NaBaP (P-62m) was studied in r2SCAN+rVV10, where its volume equals 28.1 Å³ per atom. In the lab, NaBaP (P-62m) shows a volume of 28.37 Å³/atom (diffraction).

Within DFT-PBE, Ti$_2$FeCoSb$_2$ (No. 115) is found to have a density of 7.25 g/cm³, an energy above competing phases of 8 meV/atom, a cohesive energy of 4.82 eV/atom and a states at Fermi level of 0.83 per eV per atom.

Ba$_5$In$_4$Te$_4$S$_7$ (No. 44) was studied in HSEsol, where its calculated band gap equals 2.05 eV. Measurements on it find a band gap of 2.13 eV (optical absorption edge).

Within DFT-PBE, Cs2FeTiO4 (I-4) is found to have a formation energy of -2.00 eV per atom.

TaW3 (Pm-3m) was studied in MACE-MPA-0 (machine-learned potential), where its lowest optical phonon at the zone centre (negative if imaginary) equals 35.10 cm⁻¹.

NaN$_3$ (No. 12) was studied in HSEsol, where its calculated band gap equals 5.30 eV.

Within HSE06@PBE, the (010) surface of IrSbTe (No. 29) (12.8 Å thick film) is found to have a calculated band gap of 0.91 eV.

Within DFT-PBEsol, fluorite-type SrF$_2$ is found to have a volume of 16.0 Å³ per atom. Experiment gives SrF2 (Fm-3m) a volume of 15.54 Å³/atom (diffraction).

Within WC, α-Ti ((0001) biaxial strain, ε = -3.6%) (remark: doubtful) is found to have a mean Fermi velocity of 2.488 10⁵ m/s.

Na2Sr3 (P63/mmc) was studied in DFT-r2SCAN, where its density equals 2.02 g/cm³, its energy above competing phases equals 47 meV/atom, its cohesive energy equals 1.46 eV/atom and its states at Fermi level equals 0.80 per eV per atom.

VO (No. 12) (double counting: fixed, kelvin: 600) was studied in PBEsol+DMFT at 600 K with a fixed double counting, paramagnetic, where its paramagnet's gap by DMFT equals 0.0 eV, its mass enhancement by DMFT equals 3.4, its electronic heat capacity coefficient γ by DMFT, per formula unit equals 19.6 mJ/(mol K²), its paramagnet's largest lasting local moment along one axis by DMFT equals 1.5 μB and its largest instantaneous local moment along one axis by DMFT equals 2.16 μB.

TlAg$_3$O$_4$ (No. 225) was studied in DFT-r2SCAN, where its calculated band gap equals 0.00 eV.